Benchmark for Al (Fm-3m)

Longitudinal speed of sound
- calculated, PBE: 6.668 km/s
- calculated, r2SCAN+D4: 7.46 km/s
- calculated, PBEsol+D3: 7.034 km/s
- calculated, PBEsol: 6.827 km/s
- calculated, HSE06: 6.405 km/s
- calculated, r2SCAN+rVV10: 7.263 km/s
- calculated, revTPSS: 6.99 km/s
- calculated, SevenNet-l3i5 (machine-learned potential): 6.04 km/s
- calculated, RPBE: 6.658 km/s
- calculated, optB88-vdW: 5.949 km/s
- calculated, LDA: 6.788 km/s
- calculated, OFR2: 7.15 km/s
- calculated, revPBE: 6.51 km/s
- calculated, r2SCAN: 7.346 km/s
- experiment: 6400 m/s, or 6.4 km/s (298 K)
- experiment: 6420 m/s, or 6.42 km/s (298 K, rolled)

Band gap
- calculated, r2SCAN: 0.00 eV
- calculated, r2SCAN+D4: 0.00 eV
- calculated, PBEsol+SOC: 0.00 eV
- calculated, PBE+D3(BJ)+SOC: 0.00 eV
- calculated, BEEF-vdW: 0.00 eV
- calculated, PBE: 0.00 eV
- calculated, LDA: 0.00 eV
- calculated, rSCAN: 0.00 eV
- calculated, rVV10: 0.00 eV
- calculated, PBEsol: 0.00 eV
- calculated, HSE06: 0.00 eV
- calculated, optB88-vdW: 0.00 eV
- calculated, mTASK: 0.00 eV
- calculated, rev-vdW-DF2: 0.00 eV
- experiment: 0 eV (a metal, no gap)

Shear modulus
- calculated, PBEsol: 34.64 GPa
- calculated, r2SCANh: 45.4 GPa
- calculated, PBE+D3: 36.61 GPa
- calculated, rVV10: 32 GPa
- calculated, r2SCAN+rVV10: 41.57 GPa
- calculated, LDA: 34.89 GPa
- calculated, revPBE+D3(BJ): 48.51 GPa
- calculated, revPBE: 29.3 GPa
- calculated, BEEF-vdW: 33.8 GPa
- calculated, CHGNet 0.3.0 (machine-learned potential): 9.35 GPa
- calculated, PBE: 31.54 GPa
- calculated, r2SCAN: 43.92 GPa
- calculated, vdW-DF2: 19.4 GPa
- calculated, PBE+D3(BJ): 35.48 GPa
- experiment: 25 GPa (approximate)
- experiment: 29.61 GPa (single crystal, 0 K, Hill average of ultrasonic pulse-echo single-crystal constants)
- experiment: 26 GPa (typical value)
- experiment: 26.5 GPa (fcc, polycrystal)

Resistivity at 300 K
- calculated, r2SCAN: 2.129 μΩ cm
- calculated, PBEsol: 2.333 μΩ cm
- experiment: 2.655 μΩ cm (293 K, 99.99+% pure)
- experiment: 2.6 μΩ cm (bulk)
- experiment: 2.67 μΩ cm (bulk)
- experiment: 2.82 μΩ cm (bulk)

Bulk modulus
- calculated, SevenNet-0 (machine-learned potential): 80.69 GPa
- calculated, r2SCAN: 93 GPa
- calculated, CHGNet 0.3.0 (machine-learned potential): 51.07 GPa
- calculated, PBE0: 84.1 GPa
- calculated, PBE+D3: 84.26 GPa
- calculated, WC: 82.27 GPa
- calculated, PBEsol: 82.93 GPa
- calculated, PBE: 78.56 GPa
- calculated, vdW-DF-C09: 79 GPa
- calculated, PET-MAD, Reuss's bound at 300 K, on a structure that the potential relaxed and DFT didn't: 77.8 GPa
- calculated, TPSS: 86.98 GPa
- calculated, LDA: 84.42 GPa
- calculated, HSE06: 81.69 GPa
- calculated, RPBE: 76.46 GPa
- experiment: 75.9 GPa (single crystal, from literature single-crystal elastic constants)
- experiment: 75 GPa (pure, soft)

Lattice thermal conductivity at 300 K
- calculated, r2SCAN: 21 W/(m K)
- experiment: 237 W/(m K) (thermal conductivity, fcc, 298 K)
- experiment: 238 W/(m K) (thermal conductivity, solid)

Transverse speed of sound
- calculated, vdW-DF-cx: 3.4 km/s
- calculated, BLYP: 2.16 km/s
- calculated, r2SCAN+D3: 4.07 km/s
- calculated, HSE06: 2.902 km/s
- calculated, PBEsol: 3.537 km/s
- calculated, r2SCAN+rVV10: 3.831 km/s
- calculated, r2SCAN: 3.954 km/s
- calculated, LAK: 4.08 km/s
- calculated, TPSS: 3.529 km/s
- calculated, PBE: 3.41 km/s
- calculated, r2SCAN+D4: 4.03 km/s
- calculated, LDA: 3.491 km/s
- calculated, vdW-DF3-opt2: 3.22 km/s
- calculated, PBEsol+D3(BJ): 3.665 km/s
- experiment: 3.1 km/s (273 K)
- experiment: 3.04 km/s (polycrystal, 295 K)

Heat capacity at 300 K
- calculated, PET-OMAD-S (machine-learned potential): 23.43 J/(K mol Al)
- calculated, PBEsol: 23.8 J/(K mol Al)
- calculated, LDA: 23.85 J/(K mol Al)
- calculated, first-order quasi-harmonic phonons in HSE06 (with r2SCAN's k-mesh correction): 24 J/(K mol Al)
- calculated, PBEsol, quasi-harmonic to first order, at constant pressure: 24 J/(K mol Al)
- calculated, r2SCAN, quasi-harmonic to first order, at constant pressure, with the electrons' part, if any: 23.4 J/(K mol Al)
- calculated, PET-OMAD, quasi-harmonic to first order, at constant pressure (on a structure that the potential relaxed and DFT didn't), by a learned potential: 23.7 J/(K mol Al)
- calculated, PBE: 24.01 J/(K mol Al)
- calculated, r2SCAN: 23.4 J/(K mol Al)
- experiment: 24.3 J/(mol K) (heat capacity, fcc, 298 K)

Debye temperature
- calculated, PBEsol: 466 K
- calculated, revPBE: 418.4 K
- calculated, r2SCAN: 523 K
- calculated, PBE0: 460 K
- calculated, BLYP: 281 K
- calculated, optB86b-vdW: 429 K
- calculated, SCAN: 374.9 K
- calculated, HSE06: 383.8 K
- calculated, EAM (force field): 432.3 K
- calculated, SevenNet-0 (machine-learned potential): 377.2 K
- calculated, AM05: 487.4 K
- calculated, LDA: 463.6 K
- calculated, LAK: 540 K
- calculated, PBE: 446.7 K
- experiment: 395 K (fcc)
- experiment: 428 K (referred to 0 K)
- experiment: 426 K (calorimetric)

C11
- calculated, r2SCAN+rVV10: 142.2 GPa
- calculated, rVV10: 114 GPa
- calculated, PBE0: 135 GPa
- calculated, PBE: 114.4 GPa
- calculated, optB86b-vdW: 113 GPa
- calculated, LDA: 124.8 GPa
- calculated, r2SCAN: 144.5 GPa
- calculated, revTPSS: 128 GPa
- calculated, SCAN: 108.6 GPa
- calculated, AM05: 128 GPa
- calculated, LAK: 153 GPa
- calculated, r2SCAN0: 162 GPa
- calculated, PBEsol: 121.9 GPa
- calculated, revPBE: 110 GPa
- experiment: 107.3 GPa (fcc, single crystal, 298 K)
- experiment: 108.2 GPa (fcc, single crystal, 298 K)